DFT results

r2SCAN+rVV10 predicts that monoclinic Cu2Bi4Te in C2/m, no. 12 has an energy of formation of 0.0 eV per atom.

r2SCAN+U predicts that monoclinic CuNi2(PO4)2 in P2_1/c, no. 14 has a rms displacement along one axis at 298 K (Cu) of 0.082 Å, a rms displacement along one axis at 298 K (Ni) of 0.075 Å, a rms displacement along one axis at 298 K (P) of 0.063 Å and a rms displacement along one axis at 298 K (O) of 0.082 Å.

r2SCAN predicts that tetragonal Y3BC3 in P4/mmm, no. 123 has a mean Bader charge (Y) of 1.83 e, a mean Bader charge (B) of 1.63 e and a mean Bader charge (C) of -2.38 e.

r2SCAN+rVV10 gives tetragonal SrAl2Te4 in I422, no. 97 (600 K) a median free path (heat carriers) of 6.9 nm, a median speed (heat carriers) of 1.7 km/s and a median lifetime (heat carriers) of 4.8 ps.

r2SCAN+rVV10 gives monoclinic C4H12N12Na2O6 in C2/m, no. 12 a hole mass (along b) of 14 m_e and a hole mass (at 20° from a) of 27 m_e.

r2SCAN predicts that tetragonal HfPt7Si2 in I4/mmm, no. 139 has a shear modulus of 91.0 GPa, a Young's modulus of 242 GPa, a Poisson ratio of 0.33, a density of 16.9 g/cm³, a hydrostatic bulk modulus of 238 GPa and a universal anisotropy index of 0.45.

r2SCAN predicts that the (10-11) surface of Sr6CaSn(BO3)6 in R-3 (ending in O over B, from the bulk band edges) has a surface electron affinity of 2.0 eV.

SevenNet-0 (machine-learned potential) gives TaCu3 in Pm-3m (on the lattice of VCu3) a lowest optical phonon at the zone centre (negative if imaginary) of 150.3 cm⁻¹.

r2SCAN predicts that Na on Cd's site next to a vacancy of Te in zinc-blende CdTe in F-43m has a transition level above valence band (+1/-1) of 0.92 eV.

PBEsol gives InB5P4As2 in P3m1 a lowest optical phonon at the zone centre (negative if imaginary) of 30.08 cm⁻¹.

r2SCAN+rVV10 gives triclinic C12H11NO2 in P-1, no. 2 an energy above hull of 225 meV/atom, a cohesive energy of 5.08 eV/atom and a density of 1.38 g/cm³.

r2SCAN+rVV10 gives monoclinic PdIrTe4 in P2/m, no. 10 (remark: metallic, and in good metals electrons carry most of the heat) a bulk over shear modulus of 1.97, a longitudinal sound speed of 3.34 km/s, a transverse sound speed of 1.84 km/s, a mean sound speed of 2.05 km/s, a Debye temperature of 210 K and a minimum lattice thermal conductivity of 0.46 W/(m K).

r2SCAN predicts that orthorhombic YbPdAl in Pnma, no. 62 has an electrons per atom (filled shells, Yb 5d) of 1.8, a band centre from the Fermi level (filled shells, Yb 5d) of -2.96 eV, an electrons per atom (filled shells, Yb 4f) of 13.7, a band centre from the Fermi level (filled shells, Yb 4f) of -0.32 eV, an electrons per atom (filled shells, Pd 4d) of 9.3 and a band centre from the Fermi level (filled shells, Pd 4d) of -3.68 eV.

SCAN+rVV10 predicts that rhombohedral SrZnSSe in R3m, no. 160 has a computed band gap of 2.3 eV.

HSE06 gives the (010) surface of orthorhombic ScAuSnS2Se in Cmcm, no. 63 (14.0 Å thick film) a surface electron affinity of 3.6 eV.

r2SCAN predicts that tetragonal YIrPtGe2 in P4/nmm, no. 129 has a volume of 18 Å³ per atom.

PET-OMat-S (machine-learned potential) gives monoclinic Sr2CaZr3N6 in C2/m, no. 12 an energy of formation of -1.4 eV per atom.

PBEsol predicts that Ba3Nb2SnO9 in P-3m1 (-2% biaxial strain in the (10-10) plane) has a density of states within about 0.4 eV of the Fermi level of 0.272 states/eV per atom, an energy relative to the unstrained cell of 11.30 meV/atom and a mean in-plane stress, positive in tension of -6.489 GPa.

r2SCAN gives rhombohedral RhPt2Ag in R-3m, no. 166 a states at the Fermi level per eV per atom of its element (Rh 4d) of 1.94, a states at the Fermi level per eV per atom of its element (Pt 5d) of 1.05 and a states at the Fermi level per eV per atom of its element (Ag 4d) of 0.092.

r2SCAN+U shifted to the HSE06 gap gives rhombohedral Fr2LiCr3F12 in R-3m, no. 166 a refractive index at long wavelengths of 1.55, an electronic permittivity of 2.41, a refractive index at 589 nm of 1.57, a birefringence at long wavelengths of 0.039, a birefringence at 589 nm of 0.041 and a Abbe number of 64.

r2SCAN+rVV10 gives trigonal CdCl2 in P-3m1, no. 164 a computed band gap of 4.2 eV. In experiments on CdCl2 (R-3m), the band gap is 6.4 eV (single crystal, near-normal-incidence reflectance).

r2SCAN gives rhombohedral AgBiSe2 in R-3m, no. 166 a strongest infrared line of 62 cm-1, a strongest infrared line's intensity of 841 km/mol, a total infrared intensity of 1722 km/mol and a highest polar longitudinal frequency of 160 cm-1.

LDA predicts that a neutral Ti-on-Pd antisite in cubic TiPdZnAl in F-43m, no. 216 (32-atom supercell) has a density of states within about 0.4 eV of the Fermi level of 0.520 states/eV per atom.

HSE06 gives Zr2TaIn in P4/mmm an energy of formation of -0.2 eV per atom.